At the DFT-PBEsol level, Sr2Ge (Fm-3m) (-1.5% uniaxial strain along [111]) shows a V/N of 35.9 A^3/atom. When unstrained Sr2Ge (Pnma) is measured, the volume is 33.67 Å³/atom (diffraction). At the DFT-r2SCAN level, Ca2Au7Ga2 (C2/m) shows a distance between the nearest gold and gallium atoms of 2.57 angstrom, a shortest Au–Au distance of 2.78 angstrom and a distance between the nearest calcium and gold atoms of 3.04 angstrom. According to PET-OMAD-S (machine-learned potential), CdHg4SSe4 (I-4m2) has a minimum optical phonon frequency ω_min at the Γ point (imaginary modes negative) of 18.40 1/cm. At the ωB97X level, Sr2Ti3O8 (C2/m) shows a threshold energy for strong absorption (10 per micrometer) of 9.751 eV, a reflectance at 589 nm of 7.474 %, a 589 nm refractive index of 1.752, an optical constant k at λ = 589 nm of 0.000, a 193 nm refractive index of 1.891 and an optical constant k at λ = 193 nm of 0.000. At the r2SCAN+rVV10 level, C3H8NO6PZn (P21/c) shows an effective electron mass in the b direction of 0.66 m_0, a conduction-band effective mass along c of 0.70 m_0 and a conduction-band effective mass along the bc-plane normal of 5.1 m_0. At the r2SCAN+rVV10 level, BaPaTaS6 (P-31c) shows an electric field gradient V_zz at Ba of -1.33 ×10²¹ V/m², a Ba-site field-gradient asymmetry parameter of 0.00, a magnitude of C_Q(Ba) of 7.60 MHz, a highest NQR transition frequency for Ba of 3.80 MHz, an electric field gradient V_zz at Pa of -2.91 ×10²¹ V/m² and a Pa-site field-gradient asymmetry parameter of 0.00. At the HSEsol level, Sc3ZnAl2 (P4/mmm) (+3% biaxial strain in the (110) plane) shows a DOS within ~0.2 eV of E_F of 0.413 states/eV per atom, a strain-induced change in total energy of 20.08 meV per atom and an avg. in-plane stress (+ = tension) of 5.438 GPa. At the DFT-r2SCAN level, Ti2MnIr2AuAl2 (P-4m2) shows a CIELAB lightness L* of 78, a CIE 1976 a* coordinate of -2, a b* value of -1 and a CIE 1976 a,b chroma of 2. According to DFT-r2SCAN, Rb2Pd(IO3)6 (R-3) has an electric field gradient V_zz at Rb of 3.61 ×10²¹ V/m², a Rb-site field-gradient asymmetry parameter of 0.00, a magnitude of C_Q(Rb) of 11.7 MHz, a highest NQR transition frequency for Rb of 5.83 MHz, an electric field gradient V_zz at I of -54.9 ×10²¹ V/m² and an I-site field-gradient asymmetry parameter of 0.32. According to DFT-r2SCAN, BaPtInSn2 (Imm2) has a V/N of 27.1 A^3/atom. According to DFT-PBEsol, a (010) film of ScPdAu4 (about 9 Å thick (on the ordered crystal's own axes)) has a workfunction of 4.98 eV. According to DFT-r2SCAN, low quartz (silicon dioxide) has a G of 44 GPa and an elastic modulus of 96 GPa. Experimentally, it has a shear modulus of 45 GPa (quartz) and a Young's modulus of 76 GPa (quartz, single crystal, whisker, tensile along whisker axis). At the r2SCAN+SOC level, electrons in YP3O9 (Cc) shows a peak relaxation-time-normalized power factor at 300 K of 3.1 ×10¹⁰ W/(m K² s), a peak relaxation-time-normalized power factor at 600 K of 8.5 ×10¹⁰ W/(m K² s) and a peak relaxation-time-normalized power factor at 900 K of 15 ×10¹⁰ W/(m K² s). According to an estimate of Ce³⁺'s light (r2SCAN+U ΔSCF and a learned potential's force constants, scaled to measurement), β-Gd2B4O9 has an est. Ce(III) 5d-to-4f transition energy in emission of 3.67 eV. At the r2SCAN+rVV10 level, La5As4Br (I4/m) shows an interband imaginary permittivity ε″ at 0.5 eV of 5.1, an interband imaginary permittivity ε″ at 0.75 eV of 1.7, an interband imaginary permittivity ε″ at 1 eV of 0.80, an interband imaginary permittivity ε″ at 1.25 eV of 0.39, an interband imaginary permittivity ε″ at 1.5 eV of 0.37 and an interband imaginary permittivity ε″ at 2 eV of 3.8. At the r2SCAN+SOC level, La2FeCoSi2 (P-4m2) shows a magnetic anisotropy energy (MAE) of 0.19 meV per magnetic atom. At the HSE06+SOC level, electrons in Ba2LaAuO6 (Fm-3m) shows a thermopower S with 1e+18 carriers/cm³ at 300 K of -624 μV/K, a thermopower S with 1e+19 carriers/cm³ at 300 K of -425 μV/K, a thermopower S with 1e+20 carriers/cm³ at 300 K of -228 μV/K and a thermopower S with 1e+21 carriers/cm³ at 300 K of -52 μV/K. At the DFT-r2SCAN level, S on C's site next to Sc on Si's site in 4H-SiC (P63mc) (remark: at or just beyond a band edge in HSE06) shows an ε(+/-) − E_v of 2.78 eV. At the DFT-r2SCAN level, Ir5ZnIn2B2 (P4/mbm) shows a formation enthalpy of -0.23 eV per atom. According to r2SCAN+rVV10, LaErTe3 (Cmcm) (remark: 4f levels left out) has a distance to the convex hull of 2 meV per atom, a ρ of 6.92 g/cm3 and a formation energy E_f calculated with spin–orbit coupling (SOC) of -1.753 eV per atom. At the r2SCAN, against HSE06's band edges level, Mg in an interstitial position in scheelite erbium orthovanadate (remark: 4f levels left out) shows a donor ionization energy ΔE_D from the conduction band edge of 0.42 eV and a deepest defect transition level, from the nearer of the VBM and CBM of 1.66 eV. According to DFT-r2SCAN, distrontium ruthenate (Sr2RuO4) (I41/acd) has an electronic DOS at the Fermi energy of 0.21 per eV per atom. According to r2SCAN+rVV10, the Si (100) (Fd-3m)/TaON (111) (P21/c) interface, coincidence cell 2 has an interfacial work of separation of 1.37 J m⁻², a minimum distance across the interface d_min of 1.70 angstrom and an interface dipole of -0.00747 eV. At the DFT-r2SCAN level, SnNbS2 (P63/mmc) shows a number of electrons in occupied 5s states per Sn atom of 1.7, a mean energy of the filled tin 5s states measured from the Fermi level of -6.59 eV, a number of electrons in occupied 5p states per Sn atom of 2.1, a number of electrons in occupied 4d states per Nb atom of 4.2, a number of electrons in occupied 3p states per S atom of 4.4 and a mean energy of the filled sulfur 3p states measured from the Fermi level of -3.92 eV.